First-principles data

| crystal | space group | functional | result | observed |
|---|---|---|---|---|
| strontium gallium oxide Sr3Ga2O6 | I4/mmm, #139 | HSE06 | calculated energy gap 2.85 eV | - |
| cubic perovskite barium ruthenium trioxide | Pm-3m, #221 | r2SCAN | average volume per atom 12.9 Å³ per atom | BaRuO3 (R-3m): volume = 13.78 Å³/atom (diffraction) |